r²SCAN predicts that CaNbNi10 (space group Pmmm) has a worst-axis ρ0λ of 18.9 ×10⁻¹⁶ Ω m² and a current spin polarization of 4 %. B3LYP predicts that α-NaFeO2-type KBiSe2 has a V/N of 32.0 Å³ per atom. In experiments on KBiSe2 (R-3m), the volume is 30.22 Å³/atom (298 K, diffraction). r2SCAN+rVV10 shifted to the HSE06 gap predicts that C26H26Br2CuN6O2S2 (space group P-1) has a n∞ of 1.81, a high-frequency dielectric constant of 3.28, a n at 589 nm of 1.86, a Δn (long-wavelength limit) of 0.284, a birefringence value (Δn) at λ = 589 nm of 0.314 and a photon energy hν at the 1 per micron onset of direct absorption of 3.59 eV. r²SCAN gives Sr3MgGa (space group Cmcm) a minimum strontium–gallium bond distance d_min of 3.45 angstrom and a minimum strontium–magnesium bond distance d_min of 3.47 angstrom. r²SCAN gives NbVCrMn (space group F-43m) a Nb local moment of -0.49 μB, a V local moment of -1.53 μB, a Cr local moment of 1.46 μB and a Mn local moment of 1.70 μB. r²SCAN predicts that La3Pd6Cu2 (space group Im-3m) has a bulk modulus of 91 GPa. r2SCAN+rVV10 predicts that Rb3Np3SnS8 (space group R-3m) has an E above hull of 39 meV per atom, an atomization energy per atom of 4.66 eV/atom and a ρ_calc of 5.03 g/cc. GGA-PBEsol gives LaNi4Zn2 (space group I4/mmm) a heat of formation of -0.25 eV/atom. r2SCAN+rVV10 gives Fm-3m CaTe (100) with an I-43d Bi4Ge3O12 (100) overlayer an interfacial work of separation of 0.958 J m⁻², a shortest nearest-neighbour distance across the interface of 2.17 angstrom and an interface dipole barrier of 1.44 eV. r²SCAN predicts that the F interstitial in a-Si40N40O20 (mean over sites) (remark: the same calculation in HSE06 failed its lab check in oxides; a learned potential made the glass) has a (0/-) defect level above the top of the valence band of 0.43 eV. r²SCAN gives CeNiC2 (space group Amm2) a volume dependence of the magnetic moment, ∂ln m/∂ln V of 1.57 and a K of 134 GPa. r2SCAN+rVV10 predicts that C3H6Cl4CuN2O (space group P2_1/c) has a density-of-states mass of conduction electrons of 21 m₀, an effective density of states in the conduction band at 300 K of 2.4e+21 cm⁻³, an energy separation to the next conduction band of the same spin of 0.00 eV, an effective mass of holes of 3.3 m₀, a valence-band density-of-states effective mass of 5.9 m₀ and an effective DOS Nv (T = 300 K) of 3.6e+20 cm⁻³. WC predicts that a (101) slab of NbAu2Zn3 (space group P4/mmm) (8.3 Å film) (remark: doubtful: it includes the strain energy of another functional's geometry) has a specific surface energy of 1.97 J m⁻². r2SCAN+rVV10 gives Ba5VN5 (space group C2/m) a G of 14.1 GPa, a modulus of elasticity of 37.0 GPa, a Poisson's ratio ν of 0.31, a ρ_calc of 4.90 g/cc, a K of 29.0 GPa and a Ranganathan–Ostoja-Starzewski anisotropy index of 4.6. r2SCAN+rVV10 predicts that Cs2PaBr5F (space group I4mm) has a Pa local moment of 0.76 μB. r²SCAN gives La5Pt5Au2 (space group C2/m) a density of states at the Fermi energy including spin-orbit interaction of 0.57 per eV per atom.